DFT results

Bi4GeTe7 [P-3m1] by HSE06 → calculated E_g 0.8 eV [experimental value: band gap 0.21 eV (electrical resistivity)]
K2PdH4F8 [P-1] by r²SCAN+rVV10 → ρ 2.87 g/cm³, formation energy with respect to competing phases 36 meV per atom, cohesive energy 3.55 eV atom⁻¹
MgPd3H [Pm-3m] by PBEsol with the coupling to phonons → γ 15.88 mJ/(mol K²)
D022 TiAl3 [I4/mmm], at 6 GPa by EAM (force field) (remark: doubtful: it relaxed to a cell whose proportions differ from the given one's by over 8%) → lowest zone-centre optic mode frequency (negative when imaginary) 241.3 cm-1
PICl6 [P-421m] by r²SCAN+D4 → ρ 2.49 g/cm³, formation energy with respect to competing phases -23 meV per atom [experimental value: density 2.53 g/cm³ (tetragonal, single crystal, X-ray density from lattice constants, X-ray diffraction)]
ordered ZnTe0.8S0.2 [I-4m2] by r²SCAN+rVV10 → cell volume per atom 26 A^3/atom
Cu3NbS4 [I-42m] by r2SCAN → net magnetic moment μ 0.0 μB per atom
Rb4Ga4Sn19 [P-43n] by HSE06 → calculated smallest direct gap 1.09 eV
fcc Cu, P = 1.5 GPa by PET-OMAD-S (machine-learned potential) → Hill-averaged shear modulus G_H 53.74 GPa, VRH Young's modulus 144.9 GPa, C11 193.5 GPa, C12 141.4 GPa, C44 86.91 GPa, ν (Hill average) 0.348 [experimental value: Cu (A1, Fm-3m) at ambient pressure: C12 121.4 GPa (single crystal, 298 K, adiabatic); Cu (Fm-3m) at ambient pressure: Young's modulus 129.8 GPa (298 K, OFHC grade), C11 168.4 GPa (single crystal, 300 K, adiabatic), C44 75 GPa (single crystal, 300 K), Poisson's ratio 0.34 (polycrystal, 295 K); Cu (fcc, Fm-3m) at ambient pressure: shear modulus 44.1 GPa (polycrystal, annealed bar)]
CuTaO3 [R-3c] by r2SCAN → E_form -2.2 eV atom⁻¹
MoTc2Ge [P42/mmc] by r2SCAN → ρ 10.45 g/cm³, cohesive energy 5.52 eV atom⁻¹, total DOS at the Fermi energy 0.897 per eV per atom
MnVO3 [P-1] by r²SCAN+U → ρ 4.81 g/cm³, formation energy with respect to competing phases 13 meV per atom